Calculated properties

When YHf2N3 (yttrium hafnium nitride) (space group No. 164) (uniaxial strain ∥ [0001]: +1%) is calculated with HSE06, the cell volume per atom is 12.4 Å³/atom.

When the Hf-Ag compound HfAg5 (space group No. 123) (biaxial ε∥ = +1%, (001) plane) is calculated with HSEsol, the cell volume per atom is 17.7 Å³/atom.

When the W-Mo-Ni compound WMo2Ni2 (space group No. 107) (uniaxial strain ∥ [001]: -1.6%) is calculated with EAM (force field) (remark: doubtful: it relaxed to a cell whose proportions differ from the given one's by over 8%), the cell volume per atom is 14.1 Å³/atom.

When CsGaSe2-mC64 is calculated with r²SCAN+rVV10, the cell volume per atom is 31.5 Å³/atom.

We ran r²SCAN+SOC on EuGe2-type BaSi2 (biaxial ε∥ = -2.25%, (11-20) plane) and found that its cell volume per atom is 24.7 Å³/atom. When unstrained BaSi2 (P-3m1) is measured, the volume is 25.20 Å³/atom (diffraction).

We ran Stillinger-Weber (force field) on Cd2HgS2Se (space group No. 8) and found that its cell volume per atom is 25.9 Å³/atom.

We ran r²SCAN on ordered ZrSe0.75S0.25 (space group No. 107) and found that its cell volume per atom is 20.2 Å³/atom.

We ran PBEsol on Pt3Ge2 (platinum germanide) (space group No. 12) and found that its cell volume per atom is 16.6 Å³/atom. Experimentally, Pt3Ge2 (Pnma) has a volume of 15.83 Å³/atom (diffraction).

We ran r²SCAN+rVV10 on Ta2NbSe2S4 (space group No. 8) and found that its cell volume per atom is 20.7 Å³/atom.

We ran LAK on ZnAl2Te4 (space group P-42m) and found that its cell volume per atom is 32.3 Å³/atom.

We ran r²SCAN on ordered Ta0.5Nb0.5Tc (space group No. 225) and found that its cell volume per atom is 16.0 Å³/atom.

We ran r²SCAN on Ni2Ag2SnSb (nickel silver tin antimonide) (space group No. 99) and found that its cell volume per atom is 17.0 Å³/atom.

We ran PET-OMat-S (machine-learned potential) on Ni4ZnAl3 (space group P4/mmm) and found that its cell volume per atom is 12.0 Å³/atom.

When Na8Sb2Se (space group No. 71) is calculated with r²SCAN+rVV10, the cell volume per atom is 26.3 Å³/atom.

We ran r²SCAN+rVV10 on TiMoSe4 (titanium molybdenum selenide) (space group No. 35) and found that its cell volume per atom is 21.5 Å³/atom.

When the Zr-W-Mo compound ZrWMo (space group No. 74) is calculated with r²SCAN, the cell volume per atom is 18.4 Å³/atom.

We ran vdW-DF-cx on Heusler Ru2TiSi and found that its cell volume per atom is 13.2 Å³/atom.

We ran r²SCAN on CaBeAsH (space group No. 166) and found that its cell volume per atom is 15.7 Å³/atom.

We ran r²SCAN on ordered Rb0.5Na0.5F (space group No. 129) and found that its cell volume per atom is 17.9 Å³/atom.

When SrCa2PbTe4 (space group P2/m) is calculated with PBEsol, the cell volume per atom is 33.1 Å³/atom.

We ran PBEsol on the Ag-Cu-Ni-Sn compound Ag3Cu2NiSn2 (space group No. 160) and found that its cell volume per atom is 15.9 Å³/atom.

When Na (space group No. 225) is calculated with r²SCAN+rVV10, the cell volume per atom is 37.4 Å³/atom. As measured, Na (Im-3m) has a volume of 39.49 Å³/atom (293 K, diffraction).

We ran HISS on cubic BaMoO3 and found that its cell volume per atom is 12.8 Å³/atom.

We ran r²SCAN on LaCr2Si2C (space group No. 123) and found that its cell volume per atom is 15.0 Å³/atom.